ReB2-type tungsten diboride was studied in DFT (r2SCAN), where its energy of formation equals -0.36 eV per atom.

ScY2Zn8In in Pmm2, orthorhombic was studied in vdW-DF-C09, where its energy of formation equals -0.34 eV per atom.

InSn2Cl5 in P2_1/c, monoclinic (gap: HSE06, wavelength: 589, thickness: 500) was studied in an independent-particle absorption spectrum (r2SCAN+rVV10, shifted to HSE06's gap), where its calculated height of the onset of absorption above the band gap equals 0.20 eV, its refractive index at 589 nm equals 2.36 and its birefringence at 589 nm equals 0.073.

Sc3GaN4 in Pmmm, orthorhombic was studied in vdW-DF-cx, where its calculated band gap equals 0.44 eV.

V6CoSb in Pm-3, cubic was studied in DFT (r2SCAN), where its density equals 7.36 g/cm³, its energy above competing phases equals 114 meV/atom, its cohesive energy equals 4.52 eV/atom and its states at Fermi level equals 1.27 per eV per atom.

Measurements on Ti (P63/mmc) find a plasma energy of 2.52 eV (Drude fit by eye to infrared optical constants). Within AM05, omega-phase titanium is found to have a density of states within about 0.2 eV of the Fermi level of 0.968 states/eV per atom, a mean Fermi velocity of 2.329 10⁵ m/s, a Drude plasma energy (mean over directions) of 3.257 eV, a Drude plasma energy (in the basal plane) of 3.244 eV, a Drude plasma energy (along c) of 3.282 eV and a resistivity times mean free path, ρλ (mean over directions) of 13.68 10⁻¹⁶ Ω m².

Li2HgSe2 in P3m1, trigonal was studied in r2SCAN+rVV10, where its density equals 5.89 g/cm³, its energy above competing phases equals 43 meV/atom and its cohesive energy equals 2.79 eV/atom.

As measured, Be2C (Fm-3m) has a density of 2.42 g/cm³ and a cohesive energy of 5.12 eV per atom (cubic, atomization energy from thermochemical data at 298 K). Within DFT (r2SCAN), antifluorite diberyllium carbide is found to have a density of 2.47 g/cm³, an energy above competing phases of -289 meV/atom and a cohesive energy of 5.36 eV/atom.

As measured, RhY (Pm-3m) has a volume of 19.77 Å³/atom (diffraction). Within rev-vdW-DF2, B2 RhY in Pm-3m, cubic is found to have a volume of 19.7 Å³ per atom.

PtZnAl in F-43m, cubic was studied in DFT (r2SCAN), where its share of sunlight that a flat surface absorbs equals 20 %, its plasmonic quality −ε1/ε2 at 633 nm equals 2.51, its reflectance at 633 nm equals 86 % and its transmittance of daylight through a film 10 nm thick equals 38 %.

Experimentally, SiC (3C, F-43m) at ambient pressure has a hole mass of 0.45 m_e. 3C-carborundum (at 10 GPa) was studied in SCAN, where its hole mass (harmonic mean over directions) equals 0.488 m_e.

K3Cu3P2 in R-3m, rhombohedral was studied in DFT (r2SCAN), where its change of the mean refractive index with pressure equals 44.55 10⁻³ per GPa, its largest stress-optic coefficient equals 105.18 per TPa, its largest acousto-optic figure of merit for longitudinal sound equals 168.66 10⁻¹⁵ s³/kg and its largest Brillouin figure n⁷p²/ρv equals 1652.6 10⁻⁹ m² s/kg.

Within DFT (r2SCAN), KSrBi2O6 in I-42m, tetragonal is found to have a least plasma energy over polarisations of 3.40 eV, a share of sunlight that a flat surface absorbs of 63 %, a plasmonic quality −ε1/ε2 at 633 nm of 0.00, a reflectance at 633 nm of 10 %, a transmittance of daylight through a film 10 nm thick of 79 % and a contrast of the reflectance between polarisations at 633 nm of 3 points.

Sr(OH)2·H2O in Pmc2_1, orthorhombic was studied in DD-r2SCANH with spin-orbit coupling, where its excess of the least direct gap over the band gap by DD-r2SCANH equals 0.11 eV.

Within DFT-PBEsol, Ga3P2Sb in Imm2 is found to have a lowest optical phonon at the zone centre (negative if imaginary) of 63.95 cm⁻¹, a mean lattice thermal conductivity at 300 K of 25.37 W/(m K) and a mean lattice thermal conductivity at 300 K with a single isotope of each element of 26.55 W/(m K).

A 2D form of CuSnS2 in P4mm, tetragonal (2 layers) was studied in rev-vdW-DF2 (remark: doubtful), where its cleavage energy equals 0.64 J/m².

BaLu2ZnO5 in I4/mcm was studied in DFT (r2SCAN), where its density equals 8.95 g/cm³, its energy above competing phases equals 55 meV/atom and its cohesive energy equals 6.03 eV/atom.

MnTa2O5F2 in I-4m2, tetragonal was studied in r2SCAN+U, where its largest atomic moment equals 4.14 μB, its magnetisation equals 0.00 T and its lead of parallel spins over the best other order equals -22 meV per magnetic atom.

Within PET-OMAD-S (machine-learned potential), InAl2P2As in I-4m2, tetragonal is found to have a shear modulus (Hill average) of 34.41 GPa, a Young's modulus (Hill average) of 88.96 GPa, an elastic constant C11 of 127.1 GPa, an elastic constant C12 of 32.17 GPa, an elastic constant C13 of 55.89 GPa and an elastic constant C33 of 101.2 GPa.

L12 Ni3Ge (+1.6% uniaxial strain along [111]) was studied in MACE-MPA-0 (machine-learned potential), where its energy relative to the unstrained cell equals 2.365 meV/atom and its uniaxial stress, positive in tension equals 4.108 GPa.

Within DFT (r2SCAN), LaMgAgZn in F-43m, cubic is found to have a net moment of 0.00 μB per atom.

Within rev-vdW-DF2, Ti2O3(CNO)2 in P-1, triclinic is found to have a calculated band gap of 1.83 eV.

InSCl in Pmmn was studied in r2SCAN+rVV10, where its density-of-states mass of the electrons equals 0.41 mₑ, its electron mass in the lightest direction equals 0.33 mₑ, its electron mass in the heaviest direction equals 0.60 mₑ, its electrons' distance to the next band at their edge equals 0.08 eV, its density-of-states mass of the holes equals 2.28 mₑ and its hole mass in the lightest direction equals 0.35 mₑ.

Within DFT-PBE, sodium iron arsenide (NaFeAs) in P4/nmm, tetragonal (+2% uniaxial strain along [001]) (remark: doubtful) is found to have a lowest optical phonon at the zone centre (negative if imaginary) of 137.2 cm⁻¹.